| crystal | space group | case | theory | remark | result | measured |
|---|---|---|---|---|---|---|
| rock-salt LuBi | Fm-3m | Si substituting for Bi, 25% Si | PBEsol+D3 | - | density of states within about 0.4 eV of the Fermi level 0.357 states/eV per atom | - |
| Sc2GeSe4 | #227 | hole-type charge carriers | r2SCAN+SOC | The undoped crystal's own electrons and holes change the coefficient by 10 μV/K or more up to 10¹⁸ per cm³ at 600 K and up to 10¹⁹ at 900 K, and the second set's often at heavier doping and lower temperature too. Those values hang on the gap, and on giving electrons and holes the same relaxation time. r2SCAN usually makes a gap too narrow. HSE06 gives these bands a gap of 1.19 eV | Seebeck coefficient at 900 K (doping 1e+18 per cm³) 223 μV/K; Seebeck coefficient at 900 K (doping 1e+19 per cm³) 467 μV/K; Seebeck coefficient at 900 K (doping 1e+20 per cm³) 341 μV/K; Seebeck coefficient at 900 K (doping 1e+21 per cm³) 147 μV/K | - |
| Sc2Co5InSi2 | P4/mbm | - | r²SCAN | - | field gradient Vzz (Sc) 2.21 ×10²¹ V/m²; field gradient's asymmetry (Sc) 0.86; quadrupole coupling size (Sc) 11.7 MHz; highest NQR line (Sc) 2.31 MHz; field gradient Vzz (In) 4.85 ×10²¹ V/m²; field gradient's asymmetry (In) 0.37 | - |
| In0.1875Ga0.8125As0.5625P0.4375/Al0.875In0.125P interface (substrate: GaAs(001)) | - | - | HSE06+SOC | - | electron barrier from the first layer into the second -0.245 eV; hole barrier from the first layer into the second 0.672 eV; calculated first layer's gap 1.52 eV; calculated second layer's gap 1.95 eV | - |
| PbMn3(PO4)3 | #74 | - | r2SCAN+U | - | volume 12.6 Å³/atom | volume = 12.49 Å³/atom (296 K, diffraction) |
| La2PtSe | #194 | - | r2SCAN+rVV10 | - | field gradient Vzz (La) -8.67 ×10²¹ V/m²; field gradient's asymmetry (La) 0.00; quadrupole coupling size (La) 43.2 MHz; highest NQR line (La) 9.26 MHz; field gradient Vzz (Se) 1.77 ×10²¹ V/m²; field gradient's asymmetry (Se) 0.00 | - |
| Ru2CrSi | #123 | - | r2SCAN+SOC | - | orbital moments (spins along c, Cr) -0.017 μB | - |
| ZrCrSi | #62 | - | r²SCAN | - | highest mode slope 4.4 cm-1/GPa; highest mode Gruneisen parameter 1.46; least Gruneisen parameter of modes from 50 cm-1 0.7; bulk modulus 124 GPa | - |
| SrLaGa4 | P6/mmm | (10-10) surface, ending in half a plane of SrLa over 2 Ga | r²SCAN | - | tensile surface stress averaged over directions -0.1 N/m | - |
| LaSn3(110)/InGaP2(100) [zincblende (110)] junction | - | - | r2SCAN+rVV10 | - | shortest distance across 2.56 Å; interface dipole -0.58 eV | - |
| SrSbAsO6 | P312 | at 600 K | r²SCAN | - | median free path (heat carriers) 15 nm; median speed (heat carriers) 3.0 km/s; median lifetime (heat carriers) 5.3 ps | - |
| InTe(111)/FeP2(001) junction | - | - | r2SCAN+rVV10 | this method failed a lab check: work of separation | work of separation 1.59 J/m² | - |
| Y6AgS4 | Cmcm | - | r²SCAN | - | mean Bader basin volume (Ag) 40.4 Å³; mean Bader basin volume (Y) 17.8 Å³; mean Bader basin volume (S) 27.0 Å³ | - |
| Cd3Zn3S2Se4 | P3m1 | -0.8% uniaxial strain along [1-100] | PET-OMat-S (machine-learned potential) | - | volume 25.4 Å³/atom | - |
| C2H8FN4O4P | #9 | - | r2SCAN+rVV10 | - | nearest neighbours (H–N) 1.01 Å; nearest neighbours (H–O) 1.02 Å; nearest neighbours (C–O) 1.24 Å; nearest neighbours (C–N) 1.32 Å; nearest neighbours (P–O) 1.49 Å; nearest neighbours (P–F) 1.58 Å | - |
| Li5PuO6 | #12 | - | r2SCAN+U | - | electrons per atom (filled shells, Pu 6d) 1.8; band centre from the valence band top (filled shells, Pu 6d) -3.58 eV; electrons per atom (filled shells, Pu 5f) 4.7; band centre from the valence band top (filled shells, Pu 5f) -1.91 eV; electrons per atom (filled shells, O 2p) 4.8; band centre from the valence band top (filled shells, O 2p) -2.09 eV | - |